First-principles data

Q: What does r²SCAN+U give for orthorhombic CuPbGe2O6 (space group Pbca, No. 61)?
A: The V/N is 12.7 Å³/atom.

Q: What does SevenNet-0 (machine-learned potential) give for gamma-MnS (space group P63mc) (remark: not the ground state)?
A: The V/N is 22.6 Å³/atom.
Experimentally, MnS (F-43m) has a volume of 21.95 Å³/atom (diffraction).

Task: estimate the PET-MAD-S 1.6 (machine-learned potential) result for YAlO3 (space group R-3c) (+1.2% biaxial strain in the (0001) plane).
Answer: V/N 10.3 Å³/atom
As measured, unstrained YAlO3 (P63/mmc) has a volume of 12.34 Å³/atom (diffraction).

Task: estimate the r²SCAN+U result for monoclinic VHfO4 (space group C2/m, No. 12).
Answer: V/N 13.0 Å³/atom

Task: estimate the DFT-r2SCAN result for monoclinic CaP5 (space group P21/m, No. 11).
Answer: V/N 20.7 Å³/atom

Task: estimate the GFN1-xTB (tight binding) result for orthorhombic AlGa2As3 (space group Cmc21, No. 36).
Answer: V/N 23.2 Å³/atom

Task: estimate the DFT-r2SCAN result for RbVO2(IO3)2 (space group P-1).
Answer: V/N 16.4 Å³/atom

Q: What does DFT-r2SCAN give for La3Rh2Zn (space group P4/mmm)?
A: The V/N is 24.1 Å³/atom.

Task: estimate the r²SCAN+rVV10 result for rhombohedral ZrTeS (space group R3m, No. 160).
Answer: V/N 27.5 Å³/atom

Task: estimate the MACE-MPA-0 (machine-learned potential) result for quaternary Heusler GaCoFeMn (+1.5% isotropic strain within the (001) plane).
Answer: V/N 12.0 Å³/atom

Task: estimate the DFT-r2SCAN result for NaMgHgSb (space group F-43m).
Answer: V/N 24.0 Å³/atom

Task: estimate the EAM (force field) result for orthorhombic Al4Ni3Co2 (space group Pmmm, No. 47) (remark: doubtful: it relaxed to a cell whose proportions differ from the given one's by over 8%).
Answer: V/N 15.9 Å³/atom

Q: What does r²SCAN+rVV10 give for Na3CeAc2S6 (space group C2/m)?
A: The V/N is 26.1 Å³/atom.

Q: What does DFT-HSE06 give for Ag3Ir5S9 (space group P31m)?
A: The V/N is 19.1 Å³/atom.

Q: What does DFT-r2SCAN give for tetragonal Ag6PNbS8 (space group P-4m2, No. 115)?
A: The V/N is 29.9 Å³/atom.

Q: What does r²SCAN+rVV10 give for Cs4CdSb2 (space group R-3m)?
A: The V/N is 54.1 Å³/atom.